Computed values

compound & space group & case & theory & mean atomic volume [Å³ per atom] & lab value \\
\hline
Na2As2Se5 & C2/m & - & r2SCAN+rVV10 & 26 & - \\
LaYRhGa & Amm2 & - & r²SCAN & 24 & - \\
L21 TiCu2Al & - & (001) biaxial strain, ε = -0.8% & EAM (force field) & 15 & unstrained TiCu2Al (Fm-3m): volume = 13.66 Å³/atom (diffraction) \\
HfZrTi6Mn4 & I4/mmm & - & HSE06 & 15 & - \\
Sc2TaV5Ru8 & I4/mmm & - & r²SCAN & 14 & - \\
spinel GeSi2N4 & - & at a pressure of 2.5 GPa & GFN1-xTB (tight binding) & 9 & - \\
ZrTi2Se6 & P-3m1 & -1.2% [1-100] uniaxial strain & r2SCAN+D3(BJ) & 23 & - \\
InAl4N2P3 & R3m & (10-10) biaxial strain, ε = +3% & SevenNet-l3i5 (machine-learned potential) & 18 & - \\
SrAg2GaSn & Imm2 & - & r2SCAN+SOC & 23 & - \\
Ca5NbN5 & Pbcm & - & r²SCAN & 16 & - \\
CuCNSe & P6_3mc & - & PBEsol & 19 & - \\
ordered Si0.5Sn0.5 & I2_12_12_1 & - & LDA & 26 & - \\
L12 Mg3In & Pm-3m & - & vdW-DF & 24 & - \\
Mg15Ga & P-6m2 & - & r²SCAN & 22 & - \\
Li3Sr2NbN4 & Pnnm & - & r²SCAN & 14 & - \\
W2Mo2S7Se & P3m1 & -0.75% biaxial strain in the (0001) plane & HSE06+D3(BJ) & 17 & - \\